crystal & symmetry & system & theory & result & measured \\
\hline
α-CsCl & - & - & DFT (LDA) & mean electronic relative permittivity 3.170; mean linear thermal expansion coefficient at 300 K 36.66 10⁻⁶/K; mean Grüneisen parameter at 300 K 2.111; heat capacity at constant pressure at 300 K 52.38 J/(mol K); entropy at 298.15 K 95.92 J/(mol K); long-wavelength refractive index (mean over directions) 1.780 & electronic permittivity 2.6, linear thermal expansion coefficient 49.5 10⁻⁶/K (B2, 303 to 348 K), Grüneisen parameter 1.98 (CsCl structure, low-temperature limit (T to 0 K)), heat capacity 52.5 J/(mol K) (298.15 K), standard entropy 101.17 J/(mol K) (298 K), refractive index 1.6418 (cubic, at 589 nm, 298 K) \\
rhombohedral Al7Pt2Rh4 & R-3m, No. 166 & - & PBEsol, quasi-harmonic to first order, at constant pressure & heat capacity at constant pressure at 300 K by PBEsol 298 J/(mol K) & - \\
Cu3Al2GaO6 & C2/m & - & DFT (PBEsol) & mean electronic relative permittivity 5.733; mean linear thermal expansion coefficient at 300 K 6.419 10⁻⁶/K; mean Grüneisen parameter at 300 K 1.091; heat capacity at constant pressure at 300 K 221.4 J/(mol K); entropy at 298.15 K 214.9 J/(mol K); long-wavelength refractive index (mean over directions) 2.394 & - \\
rhombohedral Al4C3 & - & pressurized to 15 GPa & PET-OMAD-S (machine-learned potential) & entropy at 298.15 K 81.90 J/(mol K) & Al4C3 (R-3m) at ambient pressure: standard entropy 89 J/(mol K) (298 K) \\
YPd2In & Fm-3m & - & PET-OMAD-S (machine-learned potential) & lowest optical phonon at the zone centre (negative if imaginary) 78.30 cm⁻¹; mean linear thermal expansion coefficient at 300 K 16.20 10⁻⁶/K; mean Grüneisen parameter at 300 K 2.503; heat capacity at constant pressure at 300 K 100.76 J/(mol K); entropy at 298.15 K 174.24 J/(mol K) & - \\
full-Heusler SnNi2Hf & - & - & PET-OMAD-S (machine-learned potential) & lowest optical phonon at the zone centre (negative if imaginary) 116.2 cm⁻¹; mean linear thermal expansion coefficient at 300 K 14.65 10⁻⁶/K; mean Grüneisen parameter at 300 K 2.546; heat capacity at constant pressure at 300 K 99.68 J/(mol K); entropy at 298.15 K 158.48 J/(mol K) & - \\
hexagonal AgPd3Sr2 & P63/mmc, No. 194 & - & a learned potential, quasi-harmonic to first order, at constant pressure, on a structure that the potential relaxed and DFT didn't & heat capacity at constant pressure at 300 K by a learned potential 149.4 J/(mol K) & - \\
orthorhombic V2P & Pmmn, No. 59 & double counting: fixed, kelvin: 600 & PBEsol+DMFT at 600 K with a fixed double counting & magnetic ions' share of the states at the poorer edge of the gap by DMFT, taken as 0 if there is no gap or a wide band sets it 0.0 %; electronic heat capacity coefficient by DMFT 11.4 mJ/(mol K²) & - \\
tetragonal OsRuSi2 & P4/mmm, No. 123 & - & DFT (PBEsol) & mean linear thermal expansion coefficient at 300 K 7.405 10⁻⁶/K; mean Grüneisen parameter at 300 K 2.248; heat capacity at constant pressure at 300 K 89.80 J/(mol K); entropy at 298.15 K 98.32 J/(mol K) & - \\
orthorhombic NiTaB & Cmcm, No. 63 & - & PET-OMat, by thermodynamic integration & melting point by a universal potential 1966 K; heat of fusion by a universal potential 105.0 kJ/mol; change of volume on melting by a universal potential 5.4 % & - \\
hexagonal NbB2 & - & - & DFT (PBEsol) & lowest optical phonon at the zone centre (negative if imaginary) 435.9 cm⁻¹; mean linear thermal expansion coefficient at 300 K 5.594 10⁻⁶/K; thermal expansion coefficient across the c axis at 300 K 3.003 10⁻⁶/K; thermal expansion coefficient along the c axis at 300 K 10.78 10⁻⁶/K; mean Grüneisen parameter at 300 K 1.694; heat capacity at constant pressure at 300 K 49.53 J/(mol K) & linear thermal expansion coefficient 8 10⁻⁶/K (300 to 1300 K), linear thermal expansion coefficient 5.51 10⁻⁶/K (polycrystal, in the basal plane, 298 to 1023 K, high-temperature X-ray diffraction), linear thermal expansion coefficient 8.4 10⁻⁶/K (along c), heat capacity 48 J/(mol K) (hexagonal) \\
Heusler InCu2Sc & - & - & DFT (PBEsol) & lowest optical phonon at the zone centre (negative if imaginary) 123.4 cm⁻¹; mean linear thermal expansion coefficient at 300 K 14.76 10⁻⁶/K; mean Grüneisen parameter at 300 K 1.950; heat capacity at constant pressure at 300 K 98.68 J/(mol K); entropy at 298.15 K 146.40 J/(mol K) & - \\